HSE06 predicts that BaGa2GeS6 [P1] has a calculated direct gap Eg^dir of 3.93 eV, a calculated Eg^SOC of 3.89 eV, a D_calc of 3.76 g/cm³ and an energy relative to the most stable decomposition products of 9 meV atom⁻¹. Experimentally, BaGa2GeS6 (R3) has a band gap of 3.37 eV. Experimentally, BaGa2GeS6 (trigonal, R3) has a band gap of 3.23 eV and a density of 3.902 g/cm³ (X-ray density).
HSE06 gives C15H13Cl3EuN3O [P-1] a calculated direct gap Eg^dir of 1.78 eV.
HSE06 predicts that Rb2AlH2F3 [Cmmm] has a calculated direct gap Eg^dir of 5.75 eV and a calculated Eg^SOC of 5.75 eV.
HSE06 predicts that Na2SnTeS4 [I-4] has a calculated direct gap Eg^dir of 2.66 eV, a calculated Eg^SOC of 2.60 eV and a calculated smallest direct gap including spin–orbit coupling (SOC) of 2.65 eV.
HSE06 predicts that ClO2F [Cc] has a calculated direct gap Eg^dir of 5.28 eV and a calculated Eg^SOC of 5.28 eV.
HSE06 gives Cs2Gd2Se3S [P3m1] a calculated direct gap Eg^dir of 2.63 eV.
HSE06 predicts that SnGe3O8 [Immm] has a calculated direct gap Eg^dir of 3.28 eV, a calculated Eg^SOC of 3.28 eV and a calculated smallest direct gap including spin–orbit coupling (SOC) of 3.28 eV.
r2SCAN+U gives GaNpSn2Br8 [P2/m] a calculated direct gap Eg^dir of 2.41 eV and a calculated Eg^SOC of 2.05 eV.
HSE06 predicts that β-La2WO6 [P212121] has a calculated direct gap Eg^dir of 4.81 eV, a calculated Eg^SOC of 4.67 eV and a calculated smallest direct gap including spin–orbit coupling (SOC) of 4.73 eV.
HSE06 gives tetragonal scheelite BiVO4 a calculated direct gap Eg^dir of 3.33 eV.
HSE06 predicts that NaBi3O4Cl2 [Amm2] has a calculated direct gap Eg^dir of 3.78 eV, a calculated Eg^SOC of 3.11 eV and a calculated smallest direct gap including spin–orbit coupling (SOC) of 3.53 eV. In the lab, NaBi3O4Cl2 (alloy, I4/mmm) shows a band gap of 3.04 eV (UV-vis diffuse reflectance).
HSE06+D3 predicts that IOF3 [P212121] has a calculated direct gap Eg^dir of 5.05 eV, a D_calc of 4.19 g/cm³ and an energy relative to the most stable decomposition products of 4 meV atom⁻¹.
HSE06 gives CsAgSrBr4 [P21/m] a calculated direct gap Eg^dir of 4.27 eV and a calculated Eg^SOC of 4.15 eV.
r2SCAN0 predicts that zircon-type YbPO4 has a calculated direct gap Eg^dir of 6.66 eV.
HSE06 predicts that Cu2ScAlO4 [P-3m1] has a calculated direct gap Eg^dir of 3.64 eV and a calculated Eg^SOC of 3.38 eV.
HSE06 gives Bi4As2Se3 [P-3m1] a calculated direct gap Eg^dir of 0.62 eV and a calculated Eg^SOC of 0.00 eV.
HSE06 predicts that SrAu2F8 [I422] has a calculated direct gap Eg^dir of 4.40 eV, a calculated Eg^SOC of 4.32 eV and a calculated smallest direct gap including spin–orbit coupling (SOC) of 4.34 eV.
HSE06 predicts that (NH4)2(H3PO4)(SO4) [Pc] has a calculated direct gap Eg^dir of 7.34 eV.
HSE06 predicts that NiCr3(SO4)6 [R3] has a calculated direct gap Eg^dir of 1.07 eV.
HSE06 predicts that Bi2InTaO7 [Imma] has a calculated direct gap Eg^dir of 3.24 eV, a calculated Eg^SOC of 2.84 eV and a calculated smallest direct gap including spin–orbit coupling (SOC) of 2.84 eV. Measurements on Bi2InTaO7 (Fd-3m) find a band gap of 2.81 eV.
HSE06 predicts that LuAgMg2S4 [Cmmm] has a calculated direct gap Eg^dir of 3.18 eV and a calculated Eg^SOC of 2.51 eV.
HSE06 gives ZnFeP2O7 [P21/c] a calculated direct gap Eg^dir of 4.00 eV.
HSE06 predicts that TlSrPuBr6 [P-31c] has a calculated direct gap Eg^dir of 3.40 eV.
HSE06 gives ordered CaSe0.5S0.5 [P4/nmm] a calculated direct gap Eg^dir of 3.11 eV, a calculated Eg^SOC of 2.98 eV and a calculated smallest direct gap including spin–orbit coupling (SOC) of 2.98 eV.